Calculated properties

According to r²SCAN+U, Mn$_4$OF$_6$ (P4$_2$/nmc, no. 137) has an elastic shear modulus of 40.4 GPa, a Young's modulus E of 108 GPa, a negative ratio of transverse to axial strain of 0.34, a ρ$_{calc}$ of 4.39 g cm⁻³, a bulk modulus under hydrostatic loading of 110 GPa and a universal elastic anisotropy index of 0.17.
At the r2SCAN level, MgNiSn$_2$ (Cmcm, no. 63) shows an elastic shear modulus of 20.2 GPa, a Young's modulus E of 55.7 GPa, a negative ratio of transverse to axial strain of 0.38, a ρ$_{calc}$ of 6.74 g cm⁻³, a bulk modulus under hydrostatic loading of 77.4 GPa and a universal elastic anisotropy index of 2.6.
According to r2SCAN, Co$_2$ZrO$_4$ (I4$_1$/a, no. 88) has an elastic shear modulus of 73 GPa and a Young's modulus E of 196 GPa.
At the r2SCAN level, Sc$_2$Au$_2$In (P4/mbm, no. 127) shows an elastic shear modulus of 46.5 GPa, a Young's modulus E of 122 GPa, a negative ratio of transverse to axial strain of 0.31, a ρ$_{calc}$ of 9.83 g cm⁻³, a bulk modulus under hydrostatic loading of 104 GPa and a universal elastic anisotropy index of 0.27.
At the r2SCAN level, Y$_6$CN$_2$ (C2/m, no. 12) shows an elastic shear modulus of 36 GPa and a Young's modulus E of 94 GPa.
At the r²SCAN+rVV10 level, Mo$_3$Al$_2$GeSi$_3$ (C2, no. 5) shows an elastic shear modulus of 144 GPa and a Young's modulus E of 347 GPa.
At the r2SCAN level, Cr2VO6 (P42/mnm) shows an elastic shear modulus of 118 GPa and a Young's modulus E of 306 GPa.
According to r2SCAN, Zn$_3$SiO$_4$(O$_2$) (C222$_1$, no. 20) has an elastic shear modulus of 32 GPa and a Young's modulus E of 89 GPa.
At the r2SCAN level, Nb$_2$Te$_3$ (P2$_1$/m, no. 11) shows an elastic shear modulus of 29.8 GPa, a Young's modulus E of 72.5 GPa, a negative ratio of transverse to axial strain of 0.22, a ρ$_{calc}$ of 7.48 g cm⁻³, a bulk modulus under hydrostatic loading of 32.6 GPa and a universal elastic anisotropy index of 2.3.
According to r2SCAN, LaCoC$_2$ (Amm2, no. 38) has an elastic shear modulus of 79.7 GPa, a Young's modulus E of 204 GPa, a negative ratio of transverse to axial strain of 0.28, a ρ$_{calc}$ of 6.77 g cm⁻³, a bulk modulus under hydrostatic loading of 153 GPa and a universal elastic anisotropy index of 0.40.
According to r2SCAN, Pb$_3$Ru$_3$O$_{10}$ (P23, no. 195) has an elastic shear modulus of 51 GPa and a Young's modulus E of 132 GPa.
At the r2SCAN level, KHf2TiN4 (Pm) shows an elastic shear modulus of 99 GPa and a Young's modulus E of 245 GPa.
At the r2SCAN level, HfCu5Al7 (Imm2) shows an elastic shear modulus of 82.2 GPa, a Young's modulus E of 204 GPa, a negative ratio of transverse to axial strain of 0.24, a ρ$_{calc}$ of 6.23 g cm⁻³, a bulk modulus under hydrostatic loading of 132 GPa and a universal elastic anisotropy index of 0.05.
According to r²SCAN+rVV10, Sr$_4$P (Fdd2, no. 43) has an elastic shear modulus of 11.0 GPa, a Young's modulus E of 27.6 GPa, a negative ratio of transverse to axial strain of 0.25, a ρ$_{calc}$ of 2.80 g cm⁻³, a bulk modulus under hydrostatic loading of 18.6 GPa and a universal elastic anisotropy index of 0.58.
According to r2SCAN, iron monoboride (Cmcm, no. 63) has an elastic shear modulus of 180 GPa and a Young's modulus E of 437 GPa. When FeB (orthorhombic, Pnma) is measured, the Young's modulus is 600 GPa.
At the r2SCAN level, Ca$_4$DyO$_5$ (I4/m, no. 87) shows an elastic shear modulus of 86 GPa and a Young's modulus E of 211 GPa.
According to r2SCAN, TbK$_{3}$F$_{6}$ (P2$_{1}$/c) has an elastic shear modulus of 14 GPa and a Young's modulus E of 37 GPa.
At the r2SCAN level, ScZr2Al (P4/mmm) shows an elastic shear modulus of 47.8 GPa, a Young's modulus E of 122 GPa, a negative ratio of transverse to axial strain of 0.27, a ρ$_{calc}$ of 5.03 g cm⁻³, a bulk modulus under hydrostatic loading of 89.0 GPa and a universal elastic anisotropy index of 0.41.
At the r2SCAN level, V2WSi6 (C222) shows an elastic shear modulus of 169 GPa, a Young's modulus E of 396 GPa, a negative ratio of transverse to axial strain of 0.17, a ρ$_{calc}$ of 6.54 g cm⁻³, a bulk modulus under hydrostatic loading of 200 GPa and a universal elastic anisotropy index of 0.03.
According to r2SCAN, TlAgBiF$_6$ (Cmmm, no. 65) has an elastic shear modulus of 22 GPa and a Young's modulus E of 60 GPa.
According to r2SCAN, BaCaF$_4$ (P4/mmm, no. 123) has an elastic shear modulus of 30.5 GPa, a Young's modulus E of 80.2 GPa, a negative ratio of transverse to axial strain of 0.31, a ρ$_{calc}$ of 4.25 g cm⁻³, a bulk modulus under hydrostatic loading of 70.9 GPa and a universal elastic anisotropy index of 0.27.
According to r²SCAN+U, TmCrO$_4$ (I4$_1$22, no. 98) has an elastic shear modulus of 56.1 GPa, a Young's modulus E of 150 GPa, a negative ratio of transverse to axial strain of 0.33, a ρ$_{calc}$ of 6.24 g cm⁻³, a bulk modulus under hydrostatic loading of 148 GPa and a universal elastic anisotropy index of 1.7.
At the r2SCAN level, CuAl2-type dimolybdenum boride shows an elastic shear modulus of 157 GPa, a Young's modulus E of 402 GPa, a negative ratio of transverse to axial strain of 0.28, a ρ$_{calc}$ of 9.24 g cm⁻³, a bulk modulus under hydrostatic loading of 305 GPa and a universal elastic anisotropy index of 0.04. As measured, it has a density of 9.31 g/cm³ (CuAl2 type, X-ray density) and a bulk modulus of 310 GPa (powder, XRD in a diamond anvil cell to 40 GPa).
At the r²SCAN+rVV10 level, ZnGeF$_4$ (P$\bar{1}$, no. 2) shows an elastic shear modulus of 21.0 GPa, a Young's modulus E of 51.3 GPa, a negative ratio of transverse to axial strain of 0.22, a ρ$_{calc}$ of 4.53 g cm⁻³, a bulk modulus under hydrostatic loading of 27.7 GPa and a universal elastic anisotropy index of 1.2.
According to r2SCAN, Zn$_{13}$Al$_{16}$ (I$\bar{4}$3m, no. 217) has an elastic shear modulus of 24.6 GPa, a Young's modulus E of 67.1 GPa, a negative ratio of transverse to axial strain of 0.36, a ρ$_{calc}$ of 4.62 g cm⁻³, a bulk modulus under hydrostatic loading of 81.3 GPa and a universal elastic anisotropy index of 0.10.
At the r2SCAN level, FePd$_8$Al$_2$ (C2/m, no. 12) shows an elastic shear modulus of 49.1 GPa, a Young's modulus E of 134 GPa, a negative ratio of transverse to axial strain of 0.37, a ρ$_{calc}$ of 10 g cm⁻³, a bulk modulus under hydrostatic loading of 172 GPa and a universal elastic anisotropy index of 1.9.
According to r²SCAN+rVV10, C4H4AgN3O2 (Pca21) has an elastic shear modulus of 8.6 GPa, a Young's modulus E of 23.2 GPa, a negative ratio of transverse to axial strain of 0.36, a ρ$_{calc}$ of 2.76 g cm⁻³, a bulk modulus under hydrostatic loading of 20.0 GPa and a universal elastic anisotropy index of 7.5.
At the r2SCAN level, huttonite (thorium silicate) shows an elastic shear modulus of 72 GPa and a Young's modulus E of 187 GPa.
According to r2SCAN, LiEuTiO4 (Pbcm) has an elastic shear modulus of 52.2 GPa, a Young's modulus E of 136 GPa, a negative ratio of transverse to axial strain of 0.30, a ρ$_{calc}$ of 5.50 g cm⁻³ and a bulk modulus under hydrostatic loading of 107 GPa.
According to r2SCAN, Mg$_3$WN$_4$ (Pmn2$_1$, no. 31) has an elastic shear modulus of 62 GPa and a Young's modulus E of 160 GPa.
At the r2SCAN level, Tb2Cr2C3 (C2/m) shows an elastic shear modulus of 75 GPa and a Young's modulus E of 193 GPa.
According to r2SCAN, YCoNiGe$_2$ (I$\bar{4}$m2, no. 119) has an elastic shear modulus of 72.2 GPa, a Young's modulus E of 182 GPa, a negative ratio of transverse to axial strain of 0.26, a ρ$_{calc}$ of 7.34 g cm⁻³, a bulk modulus under hydrostatic loading of 126 GPa and a universal elastic anisotropy index of 0.08.